| Formula | Symmetry | System | Method | Cell volume per atom [Å³/atom] | experiment |
|---|---|---|---|---|---|
| TlBiO2Cl2 | Pmma | - | optB86b-vdW | 17.8 | - |
| Cu2ZrBr6 | Cm | - | r2SCAN+rVV10 | 27.3 | - |
| LuPtIn | P-62m | - | GGA-PBE | 21.3 | - |
| RbBi2 | Fd-3m | - | DFT-LDA | 34.3 | - |
| ScInAlN3 | P3m1 | +3% uniaxial strain along [0001] | PET-OMat-S (machine-learned potential) | 11.2 | - |
| Li3Ga2 | R-3m | - | r2SCAN meta-GGA | 14.9 | volume = 15.30 Å³/atom (diffraction) |
| Cr2Ti2CN3 | P4/mmm | - | r2SCAN meta-GGA | 9.3 | - |
| Na2Nb2TeS3 | R3m | - | r2SCAN meta-GGA | 19.5 | - |
| Fe2V4O13 | P21/c | - | r2SCAN+U | 14.8 | volume = 14.63 Å³/atom (153 K, diffraction) |
| RbDyO2 | R-3m | - | GGA-PBE | 17.5 | volume = 16.96 Å³/atom (diffraction) |
| ZrVC2 | P4/mmm | - | PET-OMat-S (machine-learned potential) | 11.1 | - |
| RuRhSb2 | P21 | - | r2SCAN meta-GGA | 18.0 | - |